Calculated properties

tetragonal Rb1 Se2 in I4/mmm | MACE-MPA-0 (machine-learned potential) | cell volume per atom: 36.4 Å3/atom
wurtzite ZnO in P63mc, -1.5% biaxial strain in the (0001) plane | PET-OMAD-S (machine-learned potential) | cell volume per atom: 11.6 Å3/atom; vs observed: unstrained ZnO (P63mc): volume = 11.90 Å³/atom (293 K, diffraction)
AgMnCl4 in R-3 | r²SCAN+U | cell volume per atom: 24.6 Å3/atom
W in Im-3m | MACE-MPA-0 (machine-learned potential) | cell volume per atom: 16.0 Å3/atom; vs observed: volume = 15.85 Å³/atom (diffraction)
delta-WC | optB88-vdW | cell volume per atom: 10.5 Å3/atom; vs observed: volume = 10.38 Å³/atom (diffraction)
orthorhombic K2 Ni1 P2 in Cmcm | DFT-r2SCAN | cell volume per atom: 24.4 Å3/atom; vs observed: volume = 24.76 Å³/atom (diffraction)
WSiC2 in P-4m2 | SCAN | cell volume per atom: 11.7 Å3/atom
monoclinic I7 Mo1 Zr1 in C2/m | r²SCAN+rVV10 | cell volume per atom: 39.9 Å3/atom
monoclinic Ba1 F6 Pb1 in C2/m | r²SCAN+rVV10 | cell volume per atom: 14.2 Å3/atom; vs observed: Ba1 F6 Pb1 (R-3m): volume = 15.08 Å³/atom (diffraction)
fcc Rh, at 20 GPa | PET-OMAD-S (machine-learned potential) | cell volume per atom: 12.7 Å3/atom; vs observed: Rh (Fm-3m) at ambient pressure: volume = 13.75 Å³/atom (diffraction)
cubic Te1 Th1 in Fm-3m | DFT-PBE | cell volume per atom: 31.5 Å3/atom; vs observed: Te1 Th1 (Pm-3m): volume = 28.02 Å³/atom (diffraction)
orthorhombic Pt1 Rh1 Sn1 in Pnma | DFT-r2SCAN | cell volume per atom: 16.4 Å3/atom